Computed values

Q: What does r2SCAN+rVV10 with HSE06 band edges give for rhombohedral GeSb<sub>2</sub>Te<sub>4</sub>(0001) with a rhombohedral RbDyS<sub>2</sub>(11-20) overlayer (remark: 4f levels left out)?
A: The valence offset (film less substrate) is -1.02 eV and the conduction offset (film less substrate) is 1.89 eV.

Q: What does hybrid DFT (HSE06) give for RuCo<sub>4</sub>Si<sub>5</sub> (101) (P4/mmm) (11.1-Å-thick slab)?
A: The density of states within about 0.2 eV of the Fermi level is 0.230 states/eV per atom, the spin polarisation near the Fermi level is -3.58 % and the largest spin moment on one atom is 1.243 μB.

Task: estimate the hybrid DFT (HSE06) result for an Ag vacancy in AgInTeS (Cc).
Answer: transition level above valence band (0/-1) 0.04 eV and transition level below conduction band (0/-1) 1.11 eV

Q: What does r2SCAN+rVV10 give for CdHg4Se3Te2 (Cm)?
A: The calculated band gap is 0.00 eV.

Q: What does r2SCAN+U+rVV10 give for MnMoTeO<sub>6</sub> (P2<sub>1</sub>2<sub>1</sub>2) (remark: without LO-TO splitting)?
A: The highest zone-center phonon is 971 cm-1.

Task: estimate the MS2 result for O-site H (site 3 of 3) in beta-SeO<sub>2</sub> (Pmc2<sub>1</sub>) (1-in-16 replacement).
Answer: net spin moment of the cell 1 μB and largest spin moment on one atom 0.345 μB

Q: What does r2SCAN+rVV10 give for TiCoSi (P-62m)?
A: The formation energy is -0.76 eV/atom.

Task: estimate the DFT (r2SCAN) result for MgScSe2 (P-3m1).
Answer: reflectance (450 nm) 15 %, reflectance (550 nm) 7 %, reflectance (633 nm) 8 % and reflectance (650 nm) 9 %

Task: estimate the TM result for SrZnSi (P6<sub>3</sub>/mmc).
Answer: volume 23.2 Å³/atom

Q: What does PET-OMat-S (machine-learned potential) give for Li<sub>3</sub>RhO<sub>4</sub> (Cmmm) ((010) biaxial strain, ε<sub>∥</sub> = +2%, ε<sub>⊥</sub> = 0)?
A: The highest zone-centre vibration of the computed cell is 619.5 cm⁻¹, the energy relative to the unstrained cell is 4.443 meV/atom and the mean in-plane stress, positive in tension is 3.803 GPa.

Q: What does DFT (r2SCAN) give for Na<sub>5</sub>Tm<sub>4</sub>Si<sub>4</sub>O<sub>16</sub>F (I-4)?
A: The rms displacement at 298 K (Na, c) is 0.152 Å, the rms displacement at 298 K (Na, perpendicular to c) is 0.101 Å, the rms displacement at 298 K (Tm, c) is 0.067 Å, the rms displacement at 298 K (Tm, perpendicular to c) is 0.063 Å, the rms displacement at 298 K (Si, c) is 0.060 Å and the rms displacement at 298 K (Si, perpendicular to c) is 0.065 Å.

Task: estimate the r2SCAN+U result for Li<sub>2</sub>YUF<sub>8</sub> (I-4).
Answer: electron effective mass 14.00 m_e

Task: estimate the r2SCAN with spin–orbit coupling result for Te (R-3) (remark: The undoped crystal's own electrons and holes change the coefficient by 10 μV/K or more up to 10¹⁸ per cm³ at 600 K and up to 10²⁰ at 900 K, and the second set's often at heavier doping and lower temperature too. Those values hang on the gap, and on giving electrons and holes the same relaxation time. r2SCAN usually makes a gap too narrow. HSE06 gives these bands a gap of 0.77 eV).
Answer: undoped Seebeck coefficient with scattering by density of states (300 K) -283 μV/K, undoped Seebeck coefficient with scattering by density of states (600 K) -90 μV/K and undoped Seebeck coefficient with scattering by density of states (900 K) -12 μV/K

Q: What does r2SCAN and r2SCAN+rVV10 give for Ag<sub>2</sub>MgP<sub>2</sub>S<sub>6</sub> (C2/c)?
A: The static dielectric constant is 10.4.

Task: estimate the DFT (r2SCAN) result for Li<sub>4</sub>HfTiO<sub>6</sub> (C2).
Answer: formation energy -2.92 eV/atom

Q: What does DFT (r2SCAN) give for PtGeS (Pca2<sub>1</sub>)?
A: The rms displacement along one axis at 0 K (Pt) is 0.027 Å, the rms displacement along one axis at 0 K (Ge) is 0.035 Å and the rms displacement along one axis at 0 K (S) is 0.043 Å.

Q: What does r2SCAN+U give for Mg6ZnCoO8 (P4/mmm) (at 600 K)?
A: The lattice thermal conductivity within one 100 nm grain (a) is 7.6 W/(m K), the lattice thermal conductivity within one 100 nm grain (b) is 7.6 W/(m K) and the lattice thermal conductivity within one 100 nm grain (c) is 4.7 W/(m K).

Task: estimate the DFT (r2SCAN) result for LaZrTaIr<sub>2</sub> (I-4m2).
Answer: elastic constant (C11) 236 GPa, elastic constant (C12) 115 GPa, elastic constant (C13) 112 GPa, elastic constant (C33) 196 GPa, elastic constant (C44) 33.7 GPa and elastic constant (C66) 68.3 GPa

Task: estimate the DFT (r2SCAN) result for La<sub>3</sub>IrO<sub>7</sub> (Cmcm).
Answer: mean Bader charge (La) 2.15 e, mean Bader charge (Ir) 2.01 e and mean Bader charge (O) -1.21 e

Q: What does DFT (r2SCAN) give for Cu3Ga2Cr12Se24 (I-4m2)?
A: The log moment slope with log volume is 0.53 and the hydrostatic bulk modulus is 69.6 GPa.

Q: What does r2SCAN with the coupling to phonons give for ThSi2-type BaGe<sub>2</sub> (spin-orbit: if heavy)?
A: The Sommerfeld coefficient γ in r2SCAN, with any correction for spin-orbit coupling is 5.10 mJ/(mol K²).

Task: estimate the r2SCAN+U result for Ba3LaFe2O9 (P-3m1).
Answer: shear modulus 61.9 GPa, Young's modulus 158 GPa, Poisson ratio 0.27, density 6.30 g/cm³, hydrostatic bulk modulus 115 GPa and universal anisotropy index 0.14

Q: What does HSE06 with spin–orbit coupling give for electrons in MoO2F2 (Cmcm)?
A: The Seebeck coefficient at 300 K (doping 1e+18 per cm³) is -600 μV/K, the Seebeck coefficient at 300 K (doping 1e+19 per cm³) is -402 μV/K, the Seebeck coefficient at 300 K (doping 1e+20 per cm³) is -205 μV/K and the Seebeck coefficient at 300 K (doping 1e+21 per cm³) is -66 μV/K.

Q: What does r2SCAN+rVV10 give for Rb3YPu2Te6 (C2/m)?
A: The energy above hull is 0.0 meV/atom, the cohesive energy is 3.96 eV/atom, the density is 5.82 g/cm³ and the formation energy with spin-orbit coupling is -1.503 eV/atom.

Q: What does r2SCAN+rVV10 with HSE06 band edges give for cubic CdSe(111)A with a hexagonal WSe<sub>2</sub>(0001) overlayer?
A: The valence offset (film less substrate) is 0.215 eV and the conduction offset (film less substrate) is 0.241 eV.

Q: What does DFT (r2SCAN) give for the iron ruthenium telluride FeRuTe4 (#10)?
A: The energy above hull is 20 meV/atom, the cohesive energy is 3.56 eV/atom, the density is 8.32 g/cm³ and the formation energy with spin-orbit coupling is -0.215 eV/atom.

Q: What does hybrid DFT (HSE06) give for GaTaO<sub>4</sub> (C2/m)?
A: The calculated least direct gap is 5.61 eV, the calculated band gap with spin-orbit coupling is 5.42 eV and the calculated least direct gap with spin-orbit coupling is 5.61 eV.
Experimentally, GaTaO4 (P2/c) has a band gap of 4.61 eV (powder, diffuse reflectance).

Task: estimate the r2SCAN, from the Fermi surface result for Sr5Rh2 (C2/c).
Answer: mean plasma frequency 2.02 eV

Q: What does HSE06 with spin–orbit coupling give for holes in La2Cu2O2SeS (P4mm)?
A: The highest power factor over relaxation time (300 K) is 8.8 ×10¹⁰ W/(m K² s), the highest power factor over relaxation time (600 K) is 23 ×10¹⁰ W/(m K² s) and the highest power factor over relaxation time (900 K) is 37 ×10¹⁰ W/(m K² s).

Q: What does MACE-MPA-0 (machine-learned potential) give for Nb<sub>3</sub>WAl<sub>2</sub> (P4/mmm)?
A: The volume is 16.8 Å³/atom.

Q: What does r2SCAN+rVV10 and r2SCAN give for YAsTe (Pnma)?
A: The strongest infrared line is 158 cm-1, the strongest infrared line's intensity is 205 km/mol, the total infrared intensity is 692 km/mol and the highest polar longitudinal frequency is 204 cm-1.

Q: What does hybrid DFT (HSE06) give for an Al vacancy in AlN glass (mean across sites) (remark: this method missed its lab check in oxides; a learned potential made the glass; only 2 of 6 sites gave a value)?
A: The vertical level above valence band (charge -1 to -2) is 2.14 eV and the vertical level below conduction band (charge -1 to -2) is 1.46 eV.